Computed values

rock-salt TaC in Fm-3m / r²SCAN+rVV10 / average volume per atom 11.1 A^3/atom; vs experiment: volume 11.04 Å³/atom (diffraction)